Computed values

WC run on cadmium gallium oxide (space group #111) finished: calculated band gap = 1.4 eV; vs experiment: CdGa2O4 (Fd-3m): band gap 3.5 eV (powder, diffuse reflectance)
r2SCAN+rVV10 run on Tl3AcU2Te6 (space group #12) finished: field gradient Vzz (Ac) = 5.34 ×10²¹ V/m², field gradient's asymmetry (Ac) = 0.33
r2SCAN run on ZnRhSnS4 (space group Imma) finished: energy of formation = -0.6 eV/atom
r2SCAN+rVV10 run on a-Ta0.58Bi0.25Zn0.09Ti0.08O2.08 (remark: a learned potential made the glass) finished: harmonic heat capacity (100 K) = 0.136 J/(g K), harmonic heat capacity (150 K) = 0.192 J/(g K), harmonic heat capacity (200 K) = 0.235 J/(g K), harmonic heat capacity (250 K) = 0.268 J/(g K), harmonic heat capacity (300 K) = 0.292 J/(g K), harmonic heat capacity (400 K) = 0.323 J/(g K)
r2SCAN run on lithium hexatitanate (space group #12), hole trapped by its own lattice distortion finished: trapping energy = 0.76 eV, level above valence band = 1.76 eV, distortion energy = 1.00 eV
r2SCAN run on a-Ge0.24As0.14Sb0.06Te0.56 (remark: a learned potential made the glass) finished: static dielectric constant = 23.439
r2SCAN+rVV10 run on Ba2LaS3 (space group P-3m1) finished: electrons per atom (filled shells, Ba 5p) = 6.0, band centre from the Fermi level (filled shells, Ba 5p) = -14.10 eV, electrons per atom (filled shells, La 5d) = 2.0, electrons per atom (filled shells, La 4f) = 0.2, band centre from the Fermi level (filled shells, La 4f) = -3.31 eV, electrons per atom (filled shells, S 3p) = 5.1
HSE06 run on CaCu2F11 (space group I4/mcm) finished: sizes of the largest moments within atomic spheres (F) = 0.50 μB, sizes of the largest moments within atomic spheres (Cu) = 0.29 μB
r2SCAN+rVV10 run on CsYSnI6 (space group #149) finished: hole mass (in the ab plane) = 3.3 m_e, hole mass (along c) = 5.2 m_e
r2SCAN run on lanthanum orthoarsenate (space group #88), at T = 600 K finished: frequency below which heat is carried in 100 nm grains (50%) = 79 cm-1, frequency below which heat is carried in 100 nm grains (90%) = 243 cm-1
r2SCAN and r2SCAN+rVV10 run on aluminium monoselenide (space group #187) (remark: signs depend on the cell's orientation) finished: ions' part of the Pockels coefficient (r22) = -0.29 pm/V
r2SCAN run on Rb3Ag2O4 (space group Cmcm) finished: mean Bader charge (Rb) = 0.83 e, mean Bader charge (Ag) = 0.89 e, mean Bader charge (O) = -1.07 e
r2SCAN+rVV10 run on Sr3US6 (space group #167), at T = 600 K finished: lattice thermal conductivity within one 100 nm grain (a) = 0.91 W/(m K), lattice thermal conductivity within one 100 nm grain (b) = 0.91 W/(m K), lattice thermal conductivity within one 100 nm grain (c) = 0.64 W/(m K)
r2SCAN+rVV10 run on K3P (space group P63/mmc) finished: bulk over shear modulus = 2.02, longitudinal sound speed = 3.93 km/s, transverse sound speed = 2.14 km/s, mean sound speed = 2.39 km/s, Debye temperature = 219 K, minimum lattice thermal conductivity = 0.43 W/(m K)
r2SCAN run on YAgGa2 (space group #63) finished: interband ε2 (3 eV) = 15, interband ε2 (5 eV) = 6.7
PBEsol run on Cs3Au2I (space group P4/mmm) finished: energy of formation = -0.7 eV/atom
r2SCAN run on CeRh6Si4 (space group P-6m2) finished: energy of formation = -1.0 eV/atom
r2SCAN run on Hf2ZrN2 (space group #166) finished: phonon-limited resistivity at 300 K = 33 μΩ cm
r2SCAN and r2SCAN+rVV10 run on Ba2Zr6BCl17 (space group #87) finished: highest polar longitudinal frequency = 663 cm-1
r2SCAN+rVV10 run on amorphous silicon-nitrogen (70 at.% Si and 30 at.% N, 2.607 g/cm3) (remark: a learned potential made the glass) finished: harmonic heat capacity (500 K) = 0.889 J/(g K), harmonic heat capacity (600 K) = 0.930 J/(g K)
r2SCAN run on Ti2Pd9Sb (space group #123) finished: interband ε2 (3 eV) = 23, interband ε2 (5 eV) = 6.5
r2SCAN+rVV10 run on Rb4Ca3Br10 (space group #139) finished: energy above hull = 36 meV/atom, cohesive energy = 3.62 eV/atom, density = 3.38 g/cm³
HSE06 run on Al2PAs (space group #115), neutral missing P atom, 32-atom simulation cell (remark: doubtful: a hybrid seldom loses a moment, so this one has probably kept a false state from its start) finished: calculated widest gap near the Fermi level = 1.714 eV, calculated gap between filled and empty levels = 0.000 eV, net spin moment of the cell = 0.000 μB, largest spin moment on one atom = 0.000 μB
r2SCAN+rVV10 run on argon(111)/ε-GaSe(0001) interface finished: work of separation = 0.15 J/m², shortest distance across = 4.04 Å, interface dipole = -0.10 eV